Simulation summary

1. Fe3 Hf4 Rh1 (Pmmm): DFT (r2SCAN) states at Fermi level with spin-orbit coupling 0.41 per eV per atom, cohesive energy with spin-orbit coupling 5.74 eV/atom
2. Ba2Hg(BO3)2 (C2/m): DFT (r2SCAN) electrons per atom (filled shells, Ba 5p) 5.9, band centre from the valence band top (filled shells, Ba 5p) -11.01 eV, electrons per atom (filled shells, Hg 5d) 9.9, band centre from the valence band top (filled shells, Hg 5d) -5.73 eV, electrons per atom (filled shells, B 2p) 1.1, band centre from the valence band top (filled shells, B 2p) -4.46 eV
3. Ag7Ni2 (I4/mmm), started as Immm: DFT (r2SCAN) volume 15.8 Å³ per atom
4. Al1 Ti2 V1 (P4/mmm): DFT (r2SCAN) permittivity at 633 nm (ε1) 8.7, permittivity at 633 nm (ε2) 26
5. SrMg2N2 (P-3m1): MN12-SX calculated smallest direct gap 3.081 eV
6. Mg2 Sn1 Zr1 (P4/mmm): r2SCAN, from the optical spectrum plasma energy of the free electrons 4.55 eV
7. NbPdAu2 (P4/mmm): DFT (r2SCAN) permittivity at 633 nm (ε1) -11, permittivity at 633 nm (ε2) 21
8. CrSnIrO6 (P42nm): r2SCAN+U hole mass (in the ab plane) 1.8 m_e, hole mass (along c) 12 m_e
9. LaPtAuAl2 (P4/nmm), (100) surface, 8.7 Å film: DFT-PBEsol surface energy 1.32 J/m²
10. Ge1 Ni6 Si1 (P4/mmm): DFT (r2SCAN) mean surface energy of the equilibrium shape 2.118 J/m², flatness of the equilibrium shape 1.01, elongation of the equilibrium shape 1, sphericity of the equilibrium shape 0.93, formation energy of a 5 nm particle -0.157 eV per atom
11. Ag2 Nb1 S6 V2 (P-1): DFT (r2SCAN) Neel temperature 207 K, mean field temperature 469 K
12. BaHf(BO3)2 (R-3c): DFT (r2SCAN) electronic permittivity 3.19, ionic permittivity 8.65, refractive index 1.79, birefringence 0.129, reflectance below the gap 0.080, electronic polarisability 13.1 Å³ per formula unit
13. Ga2 Rh3 Zn1 (P4/mmm): DFT (r2SCAN) elastic constant (C11) 322 GPa, elastic constant (C12) 156 GPa, elastic constant (C13) 151 GPa, elastic constant (C33) 316 GPa, elastic constant (C44) 101 GPa, elastic constant (C66) 103 GPa
14. Nb1 Sn1 Ti2 (Cmcm): DFT (r2SCAN) shear modulus 60.8 GPa, Young's modulus 159 GPa, Poisson ratio 0.31, density 7.09 g/cm³, hydrostatic bulk modulus 137 GPa, universal anisotropy index 0.17
15. Ba1 Ni1 O8 Se2 (R-3): DFT-PBEsol volume 13.3 Å³ per atom
16. Am5 Ce1 N6 (C2/m): hybrid DFT (HSE06) calculated gap of one spin 1.71 eV
17. Al2 In3 La3 (Cmcm): DFT (r2SCAN) magnetisation 0.096 T, spin polarisation at Fermi level 11 %
18. Ba8 Cu1 Pd3 (R-3m): r2SCAN+rVV10 formation energy -0.29 eV per atom
19. bismuth oxysulfide (Bi2O2S) (Pnnm), (010) surface: r2SCAN+rVV10 surface ionization energy 5.70 eV
20. Pt2 Sc1 Sr1 (P4/mmm): DFT (r2SCAN) interband ε2 (0.5 eV) 21, interband ε2 (0.75 eV) 19, interband ε2 (1 eV) 24, interband ε2 (1.25 eV) 22, interband ε2 (1.5 eV) 19, interband ε2 (2 eV) 12
21. C8H16CoO12 (P-1), (001) surface, ending in H over H and O, from the bulk band edges: hybrid DFT (HSE06) surface electron affinity 2.23 eV
22. W2CoIr5 (Amm2): DFT (r2SCAN) electrons per atom (filled shells, W 5d) 4.9, band centre from the Fermi level (filled shells, W 5d) -3.96 eV, electrons per atom (filled shells, Co 3d) 7.7, band centre from the Fermi level (filled shells, Co 3d) -2.75 eV, electrons per atom (filled shells, Ir 5d) 7.9, band centre from the Fermi level (filled shells, Ir 5d) -4.14 eV
23. In1 La2 Rh5 Zn2 (P4/mbm): DFT (r2SCAN) plasma frequency 3.75 eV, rms Fermi velocity 4.31 ×10⁵ m/s, resistivity times mean free path 16.4 ×10⁻¹⁶ Ω m², lowest plasma frequency 2.55 eV, highest plasma frequency 5.41 eV, resistivity times mean free path along best axis 8.62 ×10⁻¹⁶ Ω m²
24. Sn3 Te4 (R-3m): optB86b-vdW calculated band gap 0.00 eV
25. (11-1) Ba5 Nb2 O11 surface (C2/c), top layer O, then Ba3O4, from the bulk band edges: DFT (r2SCAN) surface ionization energy 3.53 eV
26. B1 holmium nitride, for T = 600 K: DFT (r2SCAN) cubic forces at classical thermal displacements percent of harmonic 16, four phonon percent of heat carrying phonons scattering 21, tunnelling percent of conductivity 2
27. Al3O (P6322): DFT-PBEsol formation energy -0.64 eV per atom
28. C3 Sc4 (R-3m): DFT (r2SCAN) bulk modulus 105 GPa [lab value: C3 Sc4 (I-43d): bulk modulus = 157 GPa]
29. Au7 Cu2 In2 (Immm), +3% equibiaxial strain in (001): DFT-PBEsol volume 17.7 Å³ per atom
30. As3 In1 Ir4 La2 (P-4m2): DFT (r2SCAN) electrons per atom (filled shells, In 5s) 1.1, band centre from the Fermi level (filled shells, In 5s) -6.25 eV, electrons per atom (filled shells, In 5p) 1.9, electrons per atom (filled shells, As 4s) 1.5, band centre from the Fermi level (filled shells, As 4s) -12.22 eV, electrons per atom (filled shells, As 4p) 3.4
31. Y7Fe2Se2 (Imm2): DFT (r2SCAN) nearest neighbours (Y–Fe) 2.81 Å, nearest neighbours (Y–Se) 2.99 Å
32. CeU4O10 (I4/mmm): r2SCAN+U volume 13.6 Å³ per atom